Simulation summary

Sr2Ga6O11 (Pnnm, #58) by PBE0 (remark: without LO-TO splitting) → maximum zone-center phonon frequency (no LO-TO splitting) 832 1/cm
Be4Zn4S7Se (P3m1) by r2SCAN meta-GGA (remark: without LO-TO splitting) → maximum zone-center phonon frequency (no LO-TO splitting) 621 1/cm
orthorhombic Y2W3O12 (Pbcn) by r2SCAN meta-GGA (remark: without LO-TO splitting) → maximum zone-center phonon frequency (no LO-TO splitting) 1019 1/cm
Cu3TaSe2Te2 (Cmm2, #35) by DFT (PBEsol) (remark: without LO-TO splitting) → maximum zone-center phonon frequency (no LO-TO splitting) 274 1/cm
ordered Mg0.25Zn0.75Te (P-4m2, #115) by r2SCAN meta-GGA (remark: without LO-TO splitting) → maximum zone-center phonon frequency (no LO-TO splitting) 293 1/cm
chalcopyrite CdSnAs2, under biaxial strain of +1.6% in the (110) plane, other dimensions fixed by DFT (PBEsol) (remark: without LO-TO splitting) → maximum zone-center phonon frequency (no LO-TO splitting) 213 1/cm
Ba2NiF6 (I4/mmm, #139) by r2SCAN+U (remark: without LO-TO splitting) → maximum zone-center phonon frequency (no LO-TO splitting) 490 1/cm
zinc-blende ZnSe (F-43m, #216), 1 GPa by N12-SX (remark: without LO-TO splitting) → maximum zone-center phonon frequency (no LO-TO splitting) 215 1/cm; vs experiment: ZnSe (zinc blende, F-43m) at ambient pressure: highest zone-centre phonon 205 cm⁻¹ (powder, 300 K, Raman scattering)
CdZn3S3Se (P3m1, #156) by WC (remark: without LO-TO splitting) → maximum zone-center phonon frequency (no LO-TO splitting) 336 1/cm
Co8N (Fm-3m, #225), constrained to the Mn8N lattice by r2SCAN meta-GGA (remark: without LO-TO splitting) → maximum zone-center phonon frequency (no LO-TO splitting) 319 1/cm
D023-ZrGa3 by r2SCAN meta-GGA (remark: without LO-TO splitting) → maximum zone-center phonon frequency (no LO-TO splitting) 244 1/cm
Cu2NiF5 (Cmcm, #63) by r2SCAN+U (remark: without LO-TO splitting) → maximum zone-center phonon frequency (no LO-TO splitting) 499 1/cm
Ag3AuSe2 (R32, #155) by PET-OMAD-S (machine-learned potential) (remark: without LO-TO splitting) → maximum zone-center phonon frequency (no LO-TO splitting) 199 1/cm
VS2 (Pa-3, #205), constrained to the MnS2 lattice by DFT (PBEsol) (remark: without LO-TO splitting) → maximum zone-center phonon frequency (no LO-TO splitting) 423 1/cm; vs experiment: unstrained VS2 (P-3m1): highest zone-centre phonon 390 cm⁻¹ (powder, 5 K, far-infrared absorption in a CsI pellet)
Hf3ZrGe4Sb4 (I4mm) by PET-OMat-S (machine-learned potential) (remark: without LO-TO splitting) → maximum zone-center phonon frequency (no LO-TO splitting) 208 1/cm
CaPdAlSi2 (I-4m2) by SevenNet-l3i5 (machine-learned potential) (remark: without LO-TO splitting) → maximum zone-center phonon frequency (no LO-TO splitting) 414 1/cm
HfCoCuSi2 (I-4m2, #119) by DFT (PBEsol) (remark: without LO-TO splitting) → maximum zone-center phonon frequency (no LO-TO splitting) 517 1/cm
Ni3Sn-type Ni3In, (11-20) biaxial strain, ε = +4.5% by HSE06 hybrid DFT (remark: doubtful; without LO-TO splitting) → maximum zone-center phonon frequency (no LO-TO splitting) 252 1/cm
δ′-NbN (P63/mmc), at 2.5 GPa by PET-OMAD-S (machine-learned potential) (remark: without LO-TO splitting) → maximum zone-center phonon frequency (no LO-TO splitting) 668 1/cm
LaScPt2Zn (I-4m2, #119), (001) biaxial strain, ε = -1.5% by r2SCAN meta-GGA (remark: without LO-TO splitting) → maximum zone-center phonon frequency (no LO-TO splitting) 244 1/cm
hexagonal WSi2 (P6222), +2% biaxial strain in the (10-10) plane, other dimensions held by r2SCAN meta-GGA (remark: without LO-TO splitting) → maximum zone-center phonon frequency (no LO-TO splitting) 399 1/cm; vs experiment: WSi2 (I4/mmm): highest zone-centre phonon 450 cm⁻¹ (film, Raman scattering)
B2 CoFe (Pm-3m), -3% biaxial strain in the (111) plane by HSE06 hybrid DFT (remark: without LO-TO splitting) → maximum zone-center phonon frequency (no LO-TO splitting) 312 1/cm
InGa5Al2As8 (R3m, #160) by r2SCAN meta-GGA (remark: without LO-TO splitting) → maximum zone-center phonon frequency (no LO-TO splitting) 381 1/cm
Pt7Ni4 (P-1, #2) by MEAM (force field) (remark: without LO-TO splitting) → maximum zone-center phonon frequency (no LO-TO splitting) 205 1/cm
ScGa2Al2N5 (R3m), -0.5% biaxial strain in the (0001) plane by PET-OMat-S (machine-learned potential) (remark: without LO-TO splitting) → maximum zone-center phonon frequency (no LO-TO splitting) 762 1/cm
SrCoRuO6 (P312, #149) by r2SCAN+U (remark: without LO-TO splitting) → maximum zone-center phonon frequency (no LO-TO splitting) 728 1/cm
LiCuIn2Te4 (I-42m, #121) by PET-OMat-S (machine-learned potential) (remark: without LO-TO splitting) → maximum zone-center phonon frequency (no LO-TO splitting) 323 1/cm
Cd4SnSe5 (I4/mmm, #139) by DFT (PBEsol) (remark: without LO-TO splitting) → maximum zone-center phonon frequency (no LO-TO splitting) 164 1/cm
Ta4Co3Ni (Amm2) by EAM (force field) (remark: without LO-TO splitting) → maximum zone-center phonon frequency (no LO-TO splitting) 267 1/cm
BeZn3Se4 (Pm, #6), under biaxial strain of +2.4% in the (010) plane, other dimensions fixed by r2SCAN meta-GGA (remark: without LO-TO splitting) → maximum zone-center phonon frequency (no LO-TO splitting) 433 1/cm
Li2AlGaI8 (C2, #5), -0.75% strain applied along the [001] axis by r2SCAN meta-GGA (remark: without LO-TO splitting) → maximum zone-center phonon frequency (no LO-TO splitting) 340 1/cm
CdZn3S2Se2 (Amm2, #38) by DFT-LDA (remark: without LO-TO splitting) → maximum zone-center phonon frequency (no LO-TO splitting) 311 1/cm